Simulation summary

Formula & Space group & Case & Functional & Result & experiment \\
\hline
PbF$_2$ & Fm-3m, No. 225 & - & DFT-PBEsol & mean linear thermal expansion coefficient at 300 K 25.44 10⁻⁶/K; mean Grüneisen parameter at 300 K 2.574; heat capacity at constant pressure at 300 K 75.00 J/(mol K); entropy at 298.15 K 110.52 J/(mol K) & linear thermal expansion coefficient = 29 10⁻⁶/K (β, 300 K), Grüneisen parameter = 0.8 (fluorite, low-temperature limit), heat capacity = 17.75 cal/(mol K) (β, 298 K), standard entropy = 114.4 J/(mol K) (β, 298.15 K) \\
rock salt ScSb & Fm-3m, No. 225 & - & DFT-PBEsol & mean linear thermal expansion coefficient at 300 K 11.02 10⁻⁶/K; mean Grüneisen parameter at 300 K 1.474; heat capacity at constant pressure at 300 K 48.38 J/(mol K); entropy at 298.15 K 71.26 J/(mol K) & - \\
BaAc$_2$PtO$_5$ & P4/mbm, No. 127 & element: Ba & PBEsol, harmonic, at constant volume & harmonic heat capacity at 298 K by PBEsol 193.5 J/(mol K) & - \\
Hf$_2$Zr$_3$Ir$_3$H & P6$_3$/mcm, No. 193 & - & PBEsol, quasi-harmonic to first order, at constant pressure, with the electrons' part, if any & heat capacity at constant pressure at 300 K by PBEsol 214.2 J/(mol K) & - \\
TiCoP & Pnma, No. 62 & - & a learned potential, harmonic, on a structure that the potential relaxed and DFT didn't & ratio of the lowest phonon gap's upper edge to its lower (1 if there is no gap) by a learned potential 1.24; zero-point energy by a learned potential 53.4 meV per atom; vibrational entropy at 298 K by a learned potential 61.2 J/(mol K) & - \\
ZnAl2GeN4 & I-42m & element: Ge & r²SCAN+rVV10, harmonic, at constant volume & harmonic heat capacity at 298 K by r2SCAN 128.8 J/(mol K) & - \\
ordered ZnS$_{0.5}$Se$_{0.5}$ & P3m1, No. 156 & - & DFT-PBEsol & entropy at 298.15 K 66.06 J/(mol K) & - \\
cubic GaP & - & - & DFT-PBEsol & mean linear thermal expansion coefficient at 300 K 4.947 10⁻⁶/K; mean Grüneisen parameter at 300 K 0.700; heat capacity at constant pressure at 300 K 43.76 J/(mol K); entropy at 298.15 K 52.40 J/(mol K) & linear thermal expansion coefficient = 4.65 10⁻⁶/K (cubic), Grüneisen parameter = 0.76 (high-temperature value, thermal expansion), heat capacity = 43.903 J/(mol K) (zincblende, 300 K), standard entropy = 52.3 J/(mol K) (cubic, 298 K) \\
diamond cubic Si & - & - & DFT-PBEsol & mean Grüneisen parameter at 300 K 0.412; heat capacity at constant pressure at 300 K 19.98 J/(mol K); entropy at 298.15 K 19.55 J/(mol K) & Grüneisen parameter = 0.466 (295 K, from compiled thermal expansion), heat capacity = 4.8 cal/(mol K) (298 K), standard entropy = 18.83 J/(mol K) (298.15 K) \\
Cs2PdBr4 & P4/mmm & - & r²SCAN+rVV10, harmonic, at constant volume & harmonic heat capacity at 298 K by r2SCAN 170.1 J/(mol K) & - \\
BaRu$_4$Sn$_2$ & I4/mcm, No. 140 & element: Sn & PET-MAD, harmonic, on a structure that the potential relaxed and DFT didn't & ratio of the lowest phonon gap's upper edge to its lower (1 if there is no gap) by a learned potential 1; zero-point energy by a learned potential 24.5 meV per atom; vibrational entropy at 298 K by a learned potential 273.0 J/(mol K); mean frequency of Sn's vibrations by a learned potential 123 cm⁻¹; mean force constant of Sn by a learned potential 125 N/m; root-mean-square displacement of Sn along one axis at 0 K by a learned potential 0.0378 Å & - \\
Ta$_4$NiBeH$_3$ & C2, No. 5 & element: H & a learned potential, harmonic, on a structure that the potential relaxed and DFT didn't & ratio of the lowest phonon gap's upper edge to its lower (1 if there is no gap) by a learned potential 1.05; zero-point energy by a learned potential 102.2 meV per atom; vibrational entropy at 298 K by a learned potential 192.6 J/(mol K); mean frequency of H's vibrations by a learned potential 1246 cm⁻¹; root-mean-square displacement of H along one axis at 298 K by a learned potential 0.126 Å & - \\
NaInS2 & R-3m & - & r²SCAN, quasi-harmonic to first order, at constant pressure & heat capacity at constant pressure at 300 K by r2SCAN 95.6 J/(mol K) & - \\
HfTa$_2$SnH$_2$ & P4$_2$/mmc, No. 131 & element: H & a learned potential, harmonic, on a structure that the potential relaxed and DFT didn't & ratio of the lowest phonon gap's upper edge to its lower (1 if there is no gap) by a learned potential 4.46; zero-point energy by a learned potential 97.9 meV per atom; vibrational entropy at 298 K by a learned potential 157.2 J/(mol K); mean frequency of H's vibrations by a learned potential 1321 cm⁻¹; root-mean-square displacement of H along one axis at 298 K by a learned potential 0.124 Å & - \\
TaTiAl$_6$ & Cmmm, No. 65 & - & DFT-PBEsol & mean linear thermal expansion coefficient at 300 K 9.403 10⁻⁶/K; mean Grüneisen parameter at 300 K 1.506; heat capacity at constant pressure at 300 K 178.96 J/(mol K); entropy at 298.15 K 185.52 J/(mol K) & - \\
Cs$_2$LiAlCl$_6$ & Fm-3m, No. 225 & - & PBEsol, harmonic & ratio of the lowest phonon gap's upper edge to its lower (1 if there is no gap) by PBEsol 1.23; zero-point energy by PBEsol 27.2 meV per atom; vibrational entropy at 298 K by PBEsol 386 J/(mol K); harmonic heat capacity at 298 K by PBEsol 237 J/(mol K); frequency of the octahedra's tilt by PBEsol (negative if imaginary) 75 cm⁻¹ & - \\
face-centered cubic Sr & - & - & PET-OMAD-S (machine-learned potential) & mean linear thermal expansion coefficient at 300 K 23.62 10⁻⁶/K; mean Grüneisen parameter at 300 K 1.046; heat capacity at constant pressure at 300 K 25.25 J/(mol K); entropy at 298.15 K 53.62 J/(mol K) & linear thermal expansion coefficient = 22.5 10⁻⁶/K (298 K), Grüneisen parameter = 1, heat capacity = 26.4 J/(mol K) (fcc), standard entropy = 12.5 cal/(mol K) (fcc) \\
KCu3S2 & P-3m1 & element: K & r²SCAN, harmonic & ratio of the lowest phonon gap's upper edge to its lower (1 if there is no gap) by r2SCAN 1.38; zero-point energy by r2SCAN 32.1 meV per atom; vibrational entropy at 298 K by r2SCAN 220.8 J/(mol K); mean frequency of K's vibrations by r2SCAN 92 cm⁻¹; mean force constant of K by r2SCAN 21 N/m; root-mean-square displacement of K along one axis at 0 K by r2SCAN 0.0712 Å & - \\
cadmium thiogallate (CdGa$_2$S$_4$) & - & - & DFT-PBEsol & lowest optical phonon at the zone centre (negative if imaginary) 81.34 cm⁻¹; mean linear thermal expansion coefficient at 300 K 7.850 10⁻⁶/K; mean Grüneisen parameter at 300 K 0.577; heat capacity at constant pressure at 300 K 157.85 J/(mol K); entropy at 298.15 K 213.43 J/(mol K) & heat capacity = 162 J/(mol K) (300 K), standard entropy = 226.1 J/(mol K) (298 K, heat capacity integration) \\
ordered In$_{0.5}$Ga$_{0.5}$N & R-3m, No. 166 & - & PET-OMAD-S (machine-learned potential) & entropy at 298.15 K 45.62 J/(mol K) & - \\
DyPd2In & Fm-3m & - & PBEsol, quasi-harmonic to first order, at constant pressure, with the electrons' part, if any & heat capacity at constant pressure at 300 K by PBEsol 102.8 J/(mol K) & - \\
wurtzite ZnO & - & - & PET-OMAD-S (machine-learned potential) & lowest optical phonon at the zone centre (negative if imaginary) 86.12 cm⁻¹; mean linear thermal expansion coefficient at 300 K 4.116 10⁻⁶/K; mean Grüneisen parameter at 300 K 0.618; heat capacity at constant pressure at 300 K 40.56 J/(mol K); entropy at 298.15 K 45.86 J/(mol K) & linear thermal expansion coefficient = 3 10⁻⁶/K (ceramic, 298 K, 0.5% porosity), Grüneisen parameter = 0.81, heat capacity = 40.2 J/(mol K) (wurtzite, 298 K), standard entropy = 43.9 J/(mol K) (wurtzite) \\
ordered InAs$_{0.75}$Sb$_{0.25}$ & P3m1, No. 156 & - & PET-OMAD-S (machine-learned potential) & entropy at 298.15 K 82.46 J/(mol K) & - \\
HgZn$_2$SSe$_2$ & I-4m2, No. 119 & - & DFT-PBEsol & lowest optical phonon at the zone centre (negative if imaginary) 29.64 cm⁻¹; mean linear thermal expansion coefficient at 300 K 5.723 10⁻⁶/K; mean Grüneisen parameter at 300 K 0.651; heat capacity at constant pressure at 300 K 141.90 J/(mol K); entropy at 298.15 K 232.14 J/(mol K) & - \\
MoTc$_2$Ge & Fm-3m, No. 225 & at: X & r²SCAN, harmonic & ratio of the lowest phonon gap's upper edge to its lower (1 if there is no gap) by r2SCAN 1; zero-point energy by r2SCAN 31.4 meV per atom; vibrational entropy at 298 K by r2SCAN 130.0 J/(mol K); lowest phonon at X (negative if imaginary) by r2SCAN 58 cm⁻¹ & - \\
rock salt SnTe & - & P = 1.5 GPa & DFT-PBEsol & mean linear thermal expansion coefficient at 300 K 14.71 10⁻⁶/K; mean Grüneisen parameter at 300 K 1.792; heat capacity at constant pressure at 300 K 50.28 J/(mol K); entropy at 298.15 K 97.16 J/(mol K) & SnTe (Fm-3m) at ambient pressure: linear thermal expansion coefficient = 18.6 10⁻⁶/K (313 to 673 K, high-temperature X-ray diffraction), heat capacity = 12.422 cal/(mol K) (298 K); SnTe (cubic, Fm-3m) at ambient pressure: standard entropy = 103 J/(mol K) \\
GaBr & P-3m1, No. 164 & - & a learned potential, harmonic, at constant volume, on a structure that the potential relaxed and DFT didn't & harmonic heat capacity at 298 K by a learned potential 47.8 J/(mol K) & - \\
ordered NaI$_{0.25}$Br$_{0.75}$ & Pm-3m, No. 221 & - & PET-OMAD-S (machine-learned potential) & mean linear thermal expansion coefficient at 300 K 41.48 10⁻⁶/K; mean Grüneisen parameter at 300 K 1.673; heat capacity at constant pressure at 300 K 51.78 J/(mol K); entropy at 298.15 K 91.40 J/(mol K) & - \\
Y$_3$PbC & Pm-3m, No. 221 & - & DFT-PBEsol & lowest optical phonon at the zone centre (negative if imaginary) 89.81 cm⁻¹; mean linear thermal expansion coefficient at 300 K 8.764 10⁻⁶/K; mean Grüneisen parameter at 300 K 1.333; heat capacity at constant pressure at 300 K 116.60 J/(mol K); entropy at 298.15 K 173.55 J/(mol K) & - \\
Cu$_4$SiAs$_2$P$_6$ & P-1, No. 2 & - & a learned potential, quasi-harmonic to first order, at constant pressure, on a structure that the potential relaxed and DFT didn't & heat capacity at constant pressure at 300 K by a learned potential 286 J/(mol K) & - \\
Zr2TiB6 & R-3m & - & PET-OMAD-S (machine-learned potential) & mean linear thermal expansion coefficient at 300 K 6.136 10⁻⁶/K; mean Grüneisen parameter at 300 K 1.504; heat capacity at constant pressure at 300 K 144.90 J/(mol K); entropy at 298.15 K 104.13 J/(mol K) & - \\
NdCo2B2 & P21/c & - & r²SCAN, quasi-harmonic to first order, at constant pressure, with the electrons' part, if any & heat capacity at constant pressure at 300 K by r2SCAN 102.0 J/(mol K) & - \\